DFT (LDA) run on (100) ordered PtGe₀.₅Sn₀.₅ surface (No. 59), 6.0 Å thick film finished: DOS within ~0.2 eV of E_F = 0.384 states/eV per atom
v2-sregTM run on LaCaSe₂ (No. 141) finished: DOS within ~0.2 eV of E_F = 0.408 states/eV per atom
hybrid DFT (HSE06) run on SnAg₂, (100) film, about 7 Å thick, with zirconium in place of the outermost tin (remark: doubtful) finished: DOS within ~0.2 eV of E_F = 0.470 states/eV per atom
DFT (PBEsol) run on AlGa₃Sr (No. 107) finished: DOS within ~0.2 eV of E_F = 0.223 states/eV per atom, polarization-averaged intraband plasma energy = 4.647 eV, ħω_p,ab = 5.341 eV, ω_p ∥ c = 2.779 eV, product of resistivity and electron mean free path, averaged over directions = 21.85 10⁻¹⁶ Ω m², resistivity–mean free path product in the basal plane = 17.02 10⁻¹⁶ Ω m²
r²SCAN-L run on CuAuPt₂ (No. 99) finished: DOS within ~0.2 eV of E_F = 0.850 states/eV per atom, Fermi-surface average of v_F = 4.135 10⁵ m/s
DFT (PBEsol) run on Ni₂ZrHfSi₄ (No. 99), P = 6 GPa finished: DOS within ~0.2 eV of E_F = 0.598 states/eV per atom
r²SCAN+SOC run on Zn₄Rh₂La (No. 139), using the LaRh₂Cu₄ cell parameters finished: DOS within ~0.2 eV of E_F = 0.526 states/eV per atom
DFT (PBEsol) run on ordered HgS₀.₂₅Te₀.₇₅ (No. 12) finished: DOS within ~0.2 eV of E_F = 0.495 states/eV per atom
LDA (VWN) run on PtNbS₃Se (No. 156) finished: DOS within ~0.2 eV of E_F = 0.729 states/eV per atom
HSE12s run on BaCaZn (P4/nmm) finished: DOS within ~0.2 eV of E_F = 0.857 states/eV per atom
optB88-vdW run on GaAlNBi (No. 31) finished: DOS within ~0.2 eV of E_F = 0.310 states/eV per atom
DFT (PBEsol) run on AlRu (No. 38) finished: DOS within ~0.2 eV of E_F = 0.729 states/eV per atom
hybrid DFT (HSE06) run on CuAgScSi (No. 216), using the ScAgCuAl cell parameters finished: DOS within ~0.2 eV of E_F = 0.266 states/eV per atom, Fermi-surface average of v_F = 8.426 10⁵ m/s
HSE03 run on PdV, (001) film, about 12 Å thick, with cobalt in place of the outermost palladium finished: DOS within ~0.2 eV of E_F = 1.078 states/eV per atom
DFT (PBEsol) run on AgReF₆ (No. 148) finished: DOS within ~0.2 eV of E_F = 0.842 states/eV per atom, DOS spin polarization near E_F = 100 %, largest single-site spin moment (m_max) = 1.638 μ_B
rMS-RPBEl run on Cu₃Ag₅ (No. 123), ε = +1.5% along [110], all other strain components zero finished: DOS within ~0.2 eV of E_F = 0.279 states/eV per atom
r²SCAN+rVV10 run on Sc₆Mg₂O (No. 225) finished: DOS within ~0.2 eV of E_F = 0.930 states/eV per atom
DFT (r2SCAN) run on Al₄CuIr₂ (No. 166), applied [11̄00]–[112̄0] shear of +2.25% finished: DOS within ~0.2 eV of E_F = 0.234 states/eV per atom, strain energy = 1.910 meV atom⁻¹, shear stress = 1.872 GPa
optB88-vdW run on (110) Bi₂In₂Au₃ surface (No. 12), 12.2 Å thick film finished: DOS within ~0.2 eV of E_F = 0.408 states/eV per atom
HSEsol run on CoNi₂Si (No. 216) finished: DOS within ~0.2 eV of E_F = 0.424 states/eV per atom, Fermi-surface average of v_F = 4.088 10⁵ m/s, arithmetic mean of the Voigt and Reuss shear moduli = 64.80 GPa, E_VRH = 179.8 GPa, elastic modulus C11 = 294.6 GPa, elastic modulus C12 = 252.4 GPa
DFT (LDA) run on Ti₅Zn (No. 187), using the MgTi₅ cell parameters finished: DOS within ~0.2 eV of E_F = 1.113 states/eV per atom
sX-LDA run on ScTaNb (P3m1) finished: DOS within ~0.2 eV of E_F = 1.012 states/eV per atom, Fermi-surface average of v_F = 3.477 10⁵ m/s
DFT (r2SCAN) run on L12 Fe3Ga (Pm-3m), spins parallel finished: DOS within ~0.2 eV of E_F = 0.407 states/eV per atom, Fermi-surface average of v_F = 3.325 10⁵ m/s, DOS spin polarization near E_F = -42.39 %, largest single-site spin moment (m_max) = 2.595 μ_B [measured: Fe3Ga (Fm-3m): ordered moment = 2.5 μB (for Fe)]
TM run on Rh₂Cu₂WTi (No. 44) finished: DOS within ~0.2 eV of E_F = 0.993 states/eV per atom